First-principles data

| compound | symmetry | case | functional | remark | result |
|---|---|---|---|---|---|
| Sc3Au2In | P4/mmm | - | r2SCAN | - | mean Bader charge on scandium atoms 1.57 e; mean Bader charge on gold atoms -1.74 e; mean Bader charge on indium atoms -1.22 e |
| Ba₂CrAmO₆ | Fm3̄m | - | r2SCAN+U | - | nearest-neighbour bond length d(Cr–O) 2.01 Å; nearest-neighbour bond length d(Am–O) 2.12 Å; nearest-neighbour bond length d(Ba–O) 2.92 Å |
| NaV2Br6 | C2/m | - | HSE06 | - | calculated electronic band gap 1.09 eV |
| AuCuHgSnS₄ | I4̄ | - | PBEsol | without LO-TO splitting | ω_max(Γ) 320 cm^-1 |
| AgCuGa₂O₄ | P6̄m2 | at p = 3 GPa | HSE06 | - | cell volume per atom 11.3 Å3/atom |
| CoSc₇Cl₁₂ | R3̄ | - | r2SCAN | - | modulus of elasticity in shear 20.0 GPa; elastic modulus 48.8 GPa; transverse contraction ratio 0.22; mass per unit volume 2.84 g cm⁻³; bulk modulus of elasticity 28.8 GPa; universal anisotropy index A^U 0.31 |
| La2MgGeO6 | R-3 | - | a hybrid's calculation of manganese's light (HSE06 ΔSCF on r2SCAN+U's structure, scaled to measurement) | - | Mn²⁺ photoluminescence (PL) energy 1.603 eV |
| Hg2CdZnS4 | I-42m | - | r2SCAN+rVV10 | - | maximum M_2 (longitudinal acoustic mode) 29.95 10⁻¹⁵ s³/kg; maximum Brillouin figure of merit n⁷p²/(ρv) 176 10⁻⁹ m² s/kg; pressure dependence of the mean index of refraction d⟨n⟩/dP -9.27 10⁻³ per GPa; largest stress-optical coefficient 44.41 per TPa |
| La2Ni3CuSb4 | P-4m2 | - | r2SCAN | - | color coordinate L* 76; a* (CIELAB colour) 1; CIELAB b* (+ yellow, − blue) 4; CIELAB chroma C* 4 |
| luzonite-type In3GaAs4 | P-43m | (100) surface | r2SCAN | - | surface energy γ 0.79 J m-2 |
| Sr₂GaTaO₆ | C2/m | - | r2SCAN | - | electron effective mass for density of states calculations 2.4 m0; effective density of states in the conduction band at 300 K 9.2e+19 cm^-3; energy of the next conduction band above the lowest one 0.00 eV; valence-band hole effective mass 1.9 m0; hole DOS effective mass 5.2 m0; effective density of states in the valence band at 300 K 2.9e+20 cm^-3 |
| RaSrBiAt | R3m | - | r2SCAN + spin-orbit coupling | - | r²SCAN energy gap with spin-orbit interaction 0.65 eV |